[SevenNet-0 (machine-learned potential)] TaHfC₂ [P-3m1, #164]: average volume per atom = 12.3 A^3/atom
[PET-OMAD-S (machine-learned potential)] Ba₃CdO₄ [Pm-3m, #221]: average volume per atom = 19.2 A^3/atom
[r2SCAN+rVV10] TiP-type HfAs: average volume per atom = 19.6 A^3/atom
[r2SCAN] rhombohedral Sb, biaxially strained by -1% in the (10-10) plane: average volume per atom = 31.2 A^3/atom [measured: unstrained Sb (R-3m): volume 30.21 Å³/atom (299 K, diffraction)]
[r2SCAN] Cs₂KSbF₆ [R3, #146]: average volume per atom = 21.1 A^3/atom
[r2SCAN] ZnHgSe₂ [P3m1, #156]: average volume per atom = 26.0 A^3/atom
[PBEsol] Mg₃ZnO₄ [P4/mmm, #123], biaxially strained by -2.4% in the (001) plane: average volume per atom = 9.2 A^3/atom
[r2SCAN] AlB2-type CaGa₂: average volume per atom = 22.8 A^3/atom
[r2SCAN+rVV10] Co₂Mn₂O₅(OH)₃ [P1, #1]: average volume per atom = 7.7 A^3/atom
[EAM (force field)] TiW₃ [P4/mmm, #123]: average volume per atom = 16.2 A^3/atom
[vdW-DF3-opt2] GeIrSe₃ [R-3, #148]: average volume per atom = 21.7 A^3/atom
[LDA] zinc-blende GaSb [F-43m, #216], at a pressure of 2 GPa: average volume per atom = 26.8 A^3/atom
[r2SCAN+rVV10] Mg₂GaTaO₆ [R3, #146]: average volume per atom = 10.3 A^3/atom
[r2SCAN] AlNbO4 [P-421m]: average volume per atom = 10.3 A^3/atom
[HSE06] LiAcAsH [P-6m2, #187]: average volume per atom = 18.3 A^3/atom
[r2SCAN] Sc₃Mn₂Si₃ [Cmcm, #63]: average volume per atom = 16.9 A^3/atom
[r2SCAN] SrCu [P6₃/mmc, #194]: average volume per atom = 31.2 A^3/atom
[PBE] SnPbSe₂ [P4/mmm, #123]: average volume per atom = 28.9 A^3/atom
[r2SCAN] BeAs₂ [I4₁/amd, #141]: average volume per atom = 18.8 A^3/atom
[rev-vdW-DF2] 1T-PdSe2 [P-3m1]: average volume per atom = 19.9 A^3/atom [measured: PdSe2 (Pbca): volume 21.20 Å³/atom (diffraction)]
[r2SCAN] Y2Sc3S2 [I4/mmm]: average volume per atom = 23.5 A^3/atom
[r2SCAN] ZrTa2C3 [P-3m1]: average volume per atom = 11.7 A^3/atom
[PET-OMAD-S (machine-learned potential)] dolomite CaMgC₂O₆, at a pressure of 4 GPa: average volume per atom = 10.2 A^3/atom [measured: CaMgC2O6 (R-3) at ambient pressure: volume 10.69 Å³/atom (diffraction)]
[r2SCAN+rVV10] HfSb₂SeS₄ [C2/m, #12], nonmagnetic calculation: average volume per atom = 24.2 A^3/atom